DFT results

compound & space group & functional & result & measured \\
\hline
ScZrZn4 & Immm & DFT (r2SCAN) & shear modulus 66.0 GPa; Young's modulus 162 GPa; Poisson ratio 0.23; density 6.46 g/cm³; hydrostatic bulk modulus 96.2 GPa; universal anisotropy index 0.27 & - \\
LaYAu2Ge2 & P3m1 & DFT (r2SCAN) & shear modulus 46.1 GPa; Young's modulus 119 GPa; Poisson ratio 0.29; density 9.48 g/cm³; hydrostatic bulk modulus 88.2 GPa; universal anisotropy index 0.41 & - \\
Y2Ge2O7 & P43212 & DFT (r2SCAN) & shear modulus 60.9 GPa; Young's modulus 161 GPa; Poisson ratio 0.32; density 5.02 g/cm³; hydrostatic bulk modulus 147 GPa; universal anisotropy index 0.63 & - \\
cubic CABB & - & r2SCAN+rVV10 & shear modulus 11.0 GPa; Young's modulus 29.1 GPa; Poisson ratio 0.33; density 4.97 g/cm³; hydrostatic bulk modulus 27.8 GPa; universal anisotropy index 0.48 & Young's modulus 22.6 GPa, bulk modulus 27.3 GPa \\
Al$_3$Na$_4$Si$_3$O$_{12}$ & P$\bar{4}$3n & DFT (r2SCAN) & shear modulus 30.0 GPa; Young's modulus 67.9 GPa; Poisson ratio 0.13; density 2.14 g/cm³; hydrostatic bulk modulus 30.7 GPa; universal anisotropy index 0.16 & - \\
ScInSe2 & R3m & r2SCAN+rVV10 & shear modulus 25.9 GPa; Young's modulus 65.7 GPa; Poisson ratio 0.27; density 5.26 g/cm³; hydrostatic bulk modulus 46.7 GPa; universal anisotropy index 0.15 & - \\
Ca2IrAgN & P4/mmm & DFT (r2SCAN) & shear modulus 46.7 GPa; Young's modulus 119 GPa; Poisson ratio 0.27; density 6.81 g/cm³; hydrostatic bulk modulus 74.0 GPa; universal anisotropy index 2.4 & - \\
CuCo$_6$Y$_{12}$ & Im$\bar{3}$ & DFT (r2SCAN) & shear modulus 24.7 GPa; Young's modulus 63.7 GPa; Poisson ratio 0.29; density 5.48 g/cm³; hydrostatic bulk modulus 50.0 GPa; universal anisotropy index 0.11 & - \\
Pd$_3$Si & C2/m & DFT (r2SCAN) & shear modulus 50.6 GPa; Young's modulus 138 GPa; Poisson ratio 0.36; density 9.98 g/cm³; hydrostatic bulk modulus 159 GPa; universal anisotropy index 0.49 & Pd3Si (cementite (D011), Pnma): density 10.12 g/cm³ (calculated from X-ray cell) \\
alpha-chromic oxide & - & r2SCAN+U & shear modulus 120 GPa; Young's modulus 308 GPa & shear modulus 129 GPa, Young's modulus 314 GPa (experimental value quoted through Pina et al.) \\
MoTaTe$_4$ & Pmn2$_1$ & r2SCAN+D4 & shear modulus 21 GPa; Young's modulus 54 GPa & - \\
MoTa$_2$S$_6$ & P6$_3$/m & r2SCAN+rVV10 & shear modulus 35 GPa; Young's modulus 87 GPa & - \\
Ga$_2$ZnAu$_4$Ca & R$\bar{3}$m & DFT (r2SCAN) & shear modulus 14.6 GPa; Young's modulus 41.1 GPa; Poisson ratio 0.41; density 11.3 g/cm³; hydrostatic bulk modulus 71.8 GPa; universal anisotropy index 3.6 & - \\
silicon dioxide (SiO$_2$) & I$\bar{4}$2d & DFT (r2SCAN) & shear modulus 32 GPa; Young's modulus 68 GPa & SiO2 (amorphous): shear modulus 30 GPa (288 K, fibre); SiO2 (amorphous, fused silica): Young's modulus 72.4 GPa (298 K) \\
manganese monoboride (MnB) & Cmcm & DFT (r2SCAN) & shear modulus 197 GPa; Young's modulus 470 GPa & - \\
Sr3CaPt & Cm & DFT (r2SCAN) & shear modulus 10 GPa; Young's modulus 25 GPa & - \\